[LAK] BaNiTe2O8 (R-3): net magnetic moment = 0.17 μB per atom
[r²SCAN] monoclinic Ni2Fe (P2/m, #10): net magnetic moment = 1.42 μB per atom [measured: Ni2Fe (alloy, Fm-3m): saturation moment per atom 1.444 μB (2 K, SQUID)]
[r²SCAN] monoclinic IrNi6Fe3 (P2_1/m, #11): net magnetic moment = 1.41 μB per atom
[r2SCAN+U] tetragonal Ni3La4O10 (I4/mmm, #139): net magnetic moment = 0.24 μB per atom
[r²SCAN] CaMg3O4 (Pm-3m): net magnetic moment = 0.00 μB per atom
[HSEsol] trigonal ordered Ga0.25Al0.75Se (P3m1, #156): net magnetic moment = 0.00 μB per atom
[r2SCAN+rVV10] trigonal Cu5NiRh4 (P3m1, #156) (remark: doubtful): net magnetic moment = 0.15 μB per atom
[r2SCAN+rVV10] triclinic C28H28CoN2O6 (P-1, #2): net magnetic moment = 0.05 μB per atom
[B3LYP] orthorhombic VCuLiO4 (remark: in its own antiferromagnetic order): net magnetic moment = 0.00 μB per atom [measured: saturation moment per atom 0.1643 μB (single crystal, in a saturating field, along c, 1.3 K, pulsed-field magnetisation)]
[r2SCAN+U] cubic Co4Cu3BiO12 (Im-3, #204): net magnetic moment = 0.00 μB per atom
[r²SCAN] rhombohedral RhLiF6 (R-3, #148): net magnetic moment = 0.00 μB per atom
[r2SCAN+SOC] tetragonal PVO4 (I4_1/amd, #141): net magnetic moment = 0.33 μB per atom
[r²SCAN] orthorhombic AlAg3Y4 (Pmm2, #25): net magnetic moment = 0.07 μB per atom
[LDA] orthorhombic Pd3NaH2 (Cmmm, #65): net magnetic moment = 0.00 μB per atom
[r2SCAN+U] rhombohedral HfFeTl2O6 (R3, #146): net magnetic moment = 0.00 μB per atom
[r²SCAN] tetragonal Nb10Ti2Ba4O17F2 (I4/mmm, #139): net magnetic moment = 0.00 μB per atom